| formula | symmetry | functional | atomic volume [Å3/atom] | observed |
|---|---|---|---|---|
| CsCl-type NiBe | - | r2SCAN | 8.7 | - |
| CaIr2SiGe | I4mm, No. 107 | PBEsol | 17.1 | - |
| Li2ZnGe | F-43m | r2SCAN+rVV10 | 14.0 | volume = 14.28 Å³/atom (diffraction) |
| ZnGaNO | Pca21, No. 29 | PBEsol | 11.6 | - |